Computed values

When yttrium sesquioxide (Fddd) is calculated with DFT (r2SCAN), the volume per atom is 16.2 Å3/atom. Experimentally, Y2O3 (Ia-3) has a volume of 14.87 Å³/atom (diffraction).

We ran DFT (PBEsol) on MgCuAl (I4mm) and found that its Debye characteristic temperature from elastic data is 364.3 K.

When CuIn2PS2 (I-4m2) is calculated with hybrid DFT (HSE06), the computed band gap is 0.98 eV.

We ran DFT (LDA) on Ru5Ag3 (Amm2) and found that its computed band gap is 0.00 eV.

When C16H11ClN2OS2 (P-1) is calculated with r2SCAN+rVV10, the average volume of carbon atoms by Bader partitioning is 10.3 Å³, the average volume of hydrogen atoms by Bader partitioning is 6.3 Å³, the average volume of oxygen atoms by Bader partitioning is 17.2 Å³, the average volume of nitrogen atoms by Bader partitioning is 15.1 Å³, the average volume of sulfur atoms by Bader partitioning is 25.1 Å³ and the average volume of chlorine atoms by Bader partitioning is 31.3 Å³.

When Na3NiRh3S8 (R-3m) is calculated with DFT (r2SCAN), the Bader partial charge averaged over Na sites is 0.86 e, the Bader partial charge averaged over Ni sites is 0.76 e, the Bader partial charge averaged over Rh sites is 0.64 e and the Bader partial charge averaged over S sites is -0.66 e.

When SrSb (P6_3/mmc) is calculated with DFT (PBEsol), the bulk modulus K is 36 GPa.

When RhIn2 (P4/mmm) is calculated with DFT (PBEsol), the softest optical mode frequency at q = 0 (negative if unstable) is 84.80 cm⁻¹.

We ran DFT (r2SCAN) on BaPdIn4 (Pmma) and found that its average volume of barium atoms by Bader partitioning is 29.3 Å³, its average volume of palladium atoms by Bader partitioning is 22.4 Å³ and its average volume of indium atoms by Bader partitioning is 27.0 Å³.

When a 2D sheet of chromium phosphorus tetrasulfide (C2/m) (2 layers) is calculated with DFT (LDA), the computed band gap is 0.56 eV. In experiments on bulk CrPS4 (C2/m), the optical gap is 1.4 eV (optical absorption edge).

We ran BEEF-vdW on LaInGa (P3m1) and found that its volume per atom is 27.5 Å3/atom.

When PInO3 (Pnma) is calculated with SevenNet-l3i5 (machine-learned potential) (remark: without LO-TO splitting), the maximum zone-center phonon frequency (no LO-TO splitting) is 796 cm⁻¹.

We ran PET-OMat-S (machine-learned potential) on Cu3Au-type Ni3Sn and found that its E_f is -0.18 eV atom⁻¹. Experimentally, Ni3Sn (LT, P63/mmc) has a formation enthalpy of -99.6 kJ/mol (298 K, nominal composition Ni0.74Sn0.26, tin solution calorimetry).

We ran DFT (r2SCAN) on AgCdGaSiP2S2 (P-421m) and found that its bulk modulus K is 71 GPa.

We ran DFT (r2SCAN) on Mg4Ir2GaSi (P-6m2) and found that its volume per atom is 17.0 Å3/atom.

We ran DFT (r2SCAN) on Rb2Sr(SeO4)2 (R-3m) and found that its elastic stiffness C11 is 66.5 GPa, its elastic stiffness C12 is 35.1 GPa, its elastic stiffness C13 is 24.6 GPa, its elastic stiffness C33 is 74.9 GPa, its elastic stiffness C44 is 21.9 GPa and its elastic stiffness C14 is -2.4 GPa.

We ran r2SCAN+rVV10 on Pb2CdS3 (Imm2) and found that its E_hull is 41 meV atom⁻¹, its cohesive energy is 3.46 eV atom⁻¹, its calculated density is 6.98 g/cc and its ΔHf (incl. SOC) is -0.591 eV atom⁻¹.

When MgCoGe (P4/nmm) (-0.75% biaxial strain in the (001) plane) is calculated with optPBE-vdW (remark: without LO-TO splitting), the maximum zone-center phonon frequency (no LO-TO splitting) is 288 cm⁻¹.

When NaPuMo2O8 (I-4) is calculated with DFT (r2SCAN), the volume per atom is 13.2 Å3/atom.

We ran DFT (r2SCAN) on YHf3N4 (Cmmm) and found that its ⟨γ⟩_Wulff is 1.559 J/m^2, its proportion of the equilibrium particle surface occupied by the dominant facet type is 60 %, its ECS flatness is 1.02, its elongation of the equilibrium crystal shape is 1, its particle sphericity from the Wulff construction is 0.82 and its nanoparticle formation energy (size 5 nm) is -1.735 eV atom⁻¹.

When manganese(II) metasilicate clinopyroxene is calculated with r2SCAN+U, the magnetic moment per atom is 0.00 μ_B/atom.

We ran r2SCAN with HSE06 band edges on an Al dopant on a Ti site in Cu2MgTiS4 (I-42m) (in the growth that favours it most) and found that its formation energy (EF = Eg/2) is -0.20 eV.

We ran DFT (r2SCAN) on Pb2Ag2Bi2Se3S3 (Pm) and found that its computed smallest valence-to-conduction band gap at the same k-point is 1.263 eV.

When TaNb2Ru (F-43m) is calculated with DFT (r2SCAN), the absorption cross section per unit volume of a small sphere in water from 400 to 700 nm is 10 μm²/μm³ and the absorption cross section per unit volume of a small sphere in water from 700 to 1350 nm is 2.7 μm²/μm³.

We ran DFT (r2SCAN) on the Y–N complex (Y_{La}–N_{O}) in hexagonal lanthanum sesquioxide (P-3m1) (remark: the host may rearrange around N_O–Y_La(+4); N_O(+4) may not be converged) and found that its Eb (positive if bound) for (N_{O}–Y_{La})⁴⁺ formed from N_{O}⁴⁺ + Y_{La}⁰ is 0.46 eV.

We ran DD-RSH-CAM on an O vacancy in zircon-type hafnium(IV) silicate and found that its emission bandwidth at room temperature for electron capture by a center of charge +1 is 0.82 eV.

When La23.5Zr17.7O35.3N23.5 glass is calculated with r2SCAN+rVV10 (remark: a learned potential made the glass), the mass density (ρ) is 5.918 g/cc, the Young's modulus of elasticity is 83.855 GPa, the average cation coordination is 5.893, the avg. bond length is 2.357 Å and the formation energy per atom is -2.808 eV atom⁻¹.

We ran DFT (r2SCAN) on La3RhAg2In3 (P-62m) and found that its Ag 4d PDOS per atom integrated over occupied states is 9.7, its silver 4d band centre (filled states only, Fermi level at zero) is -5.34 eV, its In 5s PDOS per atom integrated over occupied states is 1.2, its indium 5s band centre (filled states only, Fermi level at zero) is -5.61 eV, its In 5p PDOS per atom integrated over occupied states is 2.2 and its indium 5p band centre (filled states only, Fermi level at zero) is -2.14 eV.

When a Nb dopant on a Te site in beta-tellurium(VI) oxide is calculated with r2SCAN with HSE06 band edges, the no. of unpaired electrons for defect charge +3 is 0.00, the no. of unpaired electrons for defect charge +2 is 1, the no. of unpaired electrons for defect charge +1 is 0.00, the no. of unpaired electrons for defect charge 0 is 1 and the no. of unpaired electrons for defect charge -1 is 0.00.

When Ca2Pd2Pt (Immm) is calculated with DFT (r2SCAN), the calcium electric field gradient (Vzz) is -2.08 ×10²¹ V/m², the EFG asymmetry parameter η at the Ca site is 0.10, the unsigned quadrupole coupling constant (QCC) of Ca is 2.06 MHz, the highest NQR transition frequency for Ca is 0.440 MHz, the palladium electric field gradient (Vzz) is 11.4 ×10²¹ V/m² and the EFG asymmetry parameter η at the Pd site is 0.29.

We ran DFT (r2SCAN) on Ti6MnGe (P-6m2) and found that its E_f is -0.21 eV atom⁻¹.

We ran DFT (r2SCAN) on InSbTe (Pnma) (temperature: 600, doping: 19) and found that its n-type complexity factor Nv*K* at 600 K and n = 10¹⁹ cm⁻³ is 4.7, its best-to-worst-axis S²σ ratio at 600 K, at the electron concentration that maximises the best-axis S²σ is 6.0, its hole Fermi-surface complexity factor (carrier density 10¹⁹ cm⁻³, T = 600 K) is 4.0 and its best-to-worst-axis S²σ ratio at 600 K, at the hole concentration that maximizes the best-axis S²σ is 10.4.